DFT results

1. ZnIn<sub>2</sub> (Fm-3m): PBEsol (remark: without LO-TO splitting) maximum zone-center phonon frequency (no LO-TO splitting) 138 cm^-1
2. Cs<sub>2</sub>AgCl<sub>3</sub> (Immm): r²SCAN+rVV10 E<sub>form</sub> -1.74 eV atom⁻¹
3. MnAsO<sub>4</sub> (C2/c): r²SCAN+U density 4.54 g/cm^3
4. ZrSiS (P4/nmm): RPBE calculated band gap 0.00 eV; vs measured: band gap = 0 eV (tetragonal layered, metallic, no gap)
5. NbTcSb (F-43m): r²SCAN magnetic moment 0.00 Bohr magnetons per atom
6. rock-salt TiN, at 1.5 GPa: PBEsol λ<sub>ep</sub> 0.664, electronic MFP λ<sub>e</sub> (T = 300 K) 4.437 nm
7. Mg<sub>2</sub>ScNbO<sub>6</sub> (R3): PBEsol calculated E<sub>g</sub>^dir 3.95 eV
8. HgTe (F-43m): PBEsol (remark: without LO-TO splitting) maximum zone-center phonon frequency (no LO-TO splitting) 111 cm^-1; vs measured: HgTe (zinc blende, F-43m): highest zone-centre phonon = 116 cm⁻¹ (film, 1.5 K, resonant Raman scattering)